Q: What does PET-OMAD-S (machine-learned potential) give for ε-ZrH2 [I4/mmm] (at 15 GPa) (remark: without LO-TO splitting)?
A: The top zone-centre optical mode is 1393 cm-1.

Task: estimate the MACE-MPA-0 (machine-learned potential) result for HfZrB2 [P4/mmm] (remark: without LO-TO splitting).
Answer: top zone-centre optical mode 339 cm-1

Task: estimate the DFT-PBEsol result for cubic CdF2 (remark: without LO-TO splitting).
Answer: top zone-centre optical mode 304 cm-1
Measurements on it find a highest zone-centre phonon of 315 cm⁻¹ (300 K, Raman scattering).

Q: What does DFT-PBEsol give for LaOCl [P4/nmm] (P = 3 GPa) (remark: without LO-TO splitting)?
A: The top zone-centre optical mode is 472 cm-1.

Q: What does DFT-PBEsol give for Ru3Cu [P-6m2] (remark: without LO-TO splitting)?
A: The top zone-centre optical mode is 285 cm-1.

Q: What does DFT (LDA) give for O3-NaRhO2 (remark: without LO-TO splitting)?
A: The top zone-centre optical mode is 544 cm-1.

Q: What does DFT-PBEsol give for CdZn2S3 [I-4m2] (remark: without LO-TO splitting)?
A: The top zone-centre optical mode is 317 cm-1.

Q: What does r2SCAN+rVV10 give for CdZn2PBr3 [Pm] (remark: without LO-TO splitting)?
A: The top zone-centre optical mode is 402 cm-1.

Q: What does PET-OMAD-S (machine-learned potential) give for Heusler LiNi2Sn (remark: without LO-TO splitting)?
A: The top zone-centre optical mode is 412 cm-1.

Q: What does DFT-PBE give for Pt2Si3 [P-3m1] (remark: without LO-TO splitting)?
A: The top zone-centre optical mode is 315 cm-1.

Task: estimate the DFT-PBEsol result for W2AgPt [Pmm2] (remark: without LO-TO splitting).
Answer: top zone-centre optical mode 210 cm-1

Q: What does DFT-PBEsol give for AlP3N4 [P-43m] (remark: without LO-TO splitting)?
A: The top zone-centre optical mode is 454 cm-1.

Q: What does DFT-PBEsol give for MoAg [Pmma] (remark: without LO-TO splitting)?
A: The top zone-centre optical mode is 207 cm-1.

Q: What does DFT (LDA) give for cubic ZrC (remark: without LO-TO splitting)?
A: The top zone-centre optical mode is 452 cm-1.
Experimentally, it has a zone-centre TO phonon of 13 THz (zone-centre optical mode, TO and LO not distinguished).

Q: What does DFT-PBEsol give for Ga2AlNAs2 [I-4m2] (remark: without LO-TO splitting)?
A: The top zone-centre optical mode is 456 cm-1.

Q: What does DFT-PBEsol give for ScGaN2 [P3m1] (remark: without LO-TO splitting)?
A: The top zone-centre optical mode is 675 cm-1.

Task: estimate the PET-MAD-S 1.6 (machine-learned potential) result for AuCuSn2 [P-3m1] (remark: without LO-TO splitting).
Answer: top zone-centre optical mode 204 cm-1

Q: What does DFT-r2SCAN give for Na2Sn2O3 [R32] (remark: without LO-TO splitting)?
A: The top zone-centre optical mode is 671 cm-1.

Q: What does DFT-PBEsol give for alpha-CsHF2 [I4/mcm] (remark: without LO-TO splitting)?
A: The top zone-centre optical mode is 1760 cm-1.

Q: What does DFT-PBEsol give for TiNiGe half-Heusler (remark: without LO-TO splitting)?
A: The top zone-centre optical mode is 289 cm-1.

Q: What does DFT-r2SCAN give for blue gold (AuIn2) (under biaxial strain of +2% in the (111) plane) (remark: without LO-TO splitting)?
A: The top zone-centre optical mode is 119 cm-1.

Task: estimate the revPBE result for Be [P63/mmc] (+1.6% biaxial strain in the (0001) plane) (remark: without LO-TO splitting).
Answer: top zone-centre optical mode 668 cm-1

Q: What does DFT-PBE give for PbHgO2 [R-3m] (on the lattice of BaHgO2) (remark: without LO-TO splitting)?
A: The top zone-centre optical mode is 539 cm-1.

Q: What does DFT-r2SCAN give for RuCuTi2 [P4/mmm] (lattice parameters set to RuCuAl2 values) (remark: without LO-TO splitting)?
A: The top zone-centre optical mode is 377 cm-1.

Q: What does PET-OMat-S (machine-learned potential) give for TiZrVC2 [R3m] (remark: without LO-TO splitting)?
A: The top zone-centre optical mode is 631 cm-1.

Task: estimate the DFT (LDA) result for MgSb2 [I4/mcm] (remark: without LO-TO splitting).
Answer: top zone-centre optical mode 270 cm-1

Q: What does PET-OMat-S (machine-learned potential) give for LiBSiO4 [I-4] (remark: without LO-TO splitting)?
A: The top zone-centre optical mode is 971 cm-1.

Task: estimate the DFT-r2SCAN result for double perovskite Cs2NaLuBr6 (remark: without LO-TO splitting).
Answer: top zone-centre optical mode 181 cm-1

Q: What does r2SCAN+rVV10 give for RbNaZnTe2 [Cccm] (remark: without LO-TO splitting)?
A: The top zone-centre optical mode is 223 cm-1.

Task: estimate the DFT-PBEsol result for B2 YRh [Pm-3m] (remark: without LO-TO splitting).
Answer: top zone-centre optical mode 146 cm-1

Task: estimate the DFT-HSE06 result for CsLaO2 [P6_3/mmc] (remark: without LO-TO splitting).
Answer: top zone-centre optical mode 439 cm-1

Task: estimate the DFT-PBEsol result for gray tin (Sn) ([111] axis strained by +2%, remaining dimensions unchanged) (remark: without LO-TO splitting).
Answer: top zone-centre optical mode 178 cm-1
Measurements on Sn (alpha (diamond cubic), Fd-3m) find a highest zone-centre phonon of 196.7 cm⁻¹ (film, 300 K, Raman mapping).